Cs8Ta6O19 (I4/m, Z = 2, diffraction) was studied experimentally, and its volume of the conventional unit cell equals 1364 Å³. BaZnBi2 (tetragonal, SrMnBi2-type, I4/mmm, Z = 4, powder X-ray diffraction) was studied experimentally, and its volume of the conventional unit cell equals 518.2 Å³. NdAlH6 (R-3m, hexagonal axes, 24 atoms per cell, powder, diffraction refinement) was studied experimentally, and its volume of the conventional unit cell equals 218 Å³. As measured, CaTl (CsCl type (B2), Pm-3m, Z = 1) is found to have a volume of the conventional unit cell of 57.42 Å³. Hf2Cu2In (P42/mnm, 20 atoms per cell, polycrystal, X-ray diffraction) was studied experimentally, and its volume of the conventional unit cell equals 346.6 Å³. Mo2Hf (η, MgCu2 type, Fd-3m, Z = 8) was studied experimentally, and its volume of the conventional unit cell equals 431.2 Å³. TiH8C4NO10 (P6422, 72 atoms per cell, 298 K, diffraction) was studied experimentally, and its volume of the conventional unit cell equals 755.5 Å³. As measured, GdFe3(BO3)4 (low-temperature huntite-type modification, P3121, Z = 3) is found to have a volume of the conventional unit cell of 593.7 Å³. As measured, CaPd2 (MgCu2 type, Fd-3m, Z = 8) is found to have a volume of the conventional unit cell of 447.7 Å³. Gd6FeBi2 (P-62m, Z = 1, 210 K, diffraction) was studied experimentally, and its volume of the conventional unit cell equals 256.6 Å³. C7H9ClN4O (P-1, Z = 2, 298 K, diffraction) was studied experimentally, and its volume of the conventional unit cell equals 438.3 Å³. As measured, FeHf2 (Ti2Ni type, Fd-3m, 96 atoms per cell, 298 K) is found to have a volume of the conventional unit cell of 1745 Å³. As measured, Ba2FeSi2O7 (P-421m, Z = 2, 300 K, powder XRD) is found to have a volume of the conventional unit cell of 370.2 Å³. As measured, KAlSi2O6 (leucite (tetragonal), I41/a, 160 atoms per cell, 298 K) is found to have a volume of the conventional unit cell of 2348 Å³. As measured, Sm2Ti2O7 (cubic pyrochlore, Fd-3m, Z = 8, 300 K, neutron powder diffraction) is found to have a volume of the conventional unit cell of 1074 Å³. As measured, Fe3Pt (Pm-3m, 4 atoms per cell, diffraction) is found to have a volume of the conventional unit cell of 51.9 Å³. As measured, NaYI4O12 (Cc, Z = 8, 293 K, diffraction) is found to have a volume of the conventional unit cell of 2181 Å³. As measured, Ba6Na2Mn2Ru2O17 (P63/mmc, 58 atoms per cell, diffraction) is found to have a volume of the conventional unit cell of 870 Å³. As measured, CaPo (NaCl type, Fm-3m, Z = 4, 298 K) is found to have a volume of the conventional unit cell of 276.4 Å³. Bi12SiO20 (cubic, I23, Z = 2, 296 K) was studied experimentally, and its volume of the conventional unit cell equals 1032 Å³. As measured, BaTiO3 (cubic, Pm-3m, Z = 1) is found to have a volume of the conventional unit cell of 65.5 Å³. Fe3O4 (spinel, Fd-3m, Z = 8, powder, crystallite size 95 nm, X-ray diffraction) was studied experimentally, and its volume of the conventional unit cell equals 591.9 Å³. NbSi2 (P6222, 9 atoms per cell, single crystal, single-crystal X-ray diffraction) was studied experimentally, and its volume of the conventional unit cell equals 132 Å³. As measured, ZnH6Cl2O3 (P-1, Z = 4, 208 K, diffraction) is found to have a volume of the conventional unit cell of 587.9 Å³. As measured, CsCuO (Ama2, 12 atoms per cell, diffraction) is found to have a volume of the conventional unit cell of 307.2 Å³. RbSiBiS4 (P21/c, 28 atoms per cell, 153 K, diffraction) was studied experimentally, and its volume of the conventional unit cell equals 745.7 Å³. Zn2CuAs2O8 (P-1, 13 atoms per cell, diffraction) was studied experimentally, and its volume of the conventional unit cell equals 156.6 Å³. As measured, SrV6O11 (P63mc, Z = 2, 295 K, diffraction) is found to have a volume of the conventional unit cell of 377.1 Å³. K2S (CaF2 type, Fm-3m, Z = 4) was studied experimentally, and its volume of the conventional unit cell equals 397.1 Å³. As measured, UN2 (CaF2 type, Fm-3m, Z = 4, X-ray diffraction) is found to have a volume of the conventional unit cell of 149.7 Å³. Li3GaN2 (fluorite-derived, Ia-3, Z = 16) was studied experimentally, and its volume of the conventional unit cell equals 882.5 Å³. FeH12C2N2Cl4 (Pccn, Z = 4, 200 K, diffraction) was studied experimentally, and its volume of the conventional unit cell equals 984.1 Å³.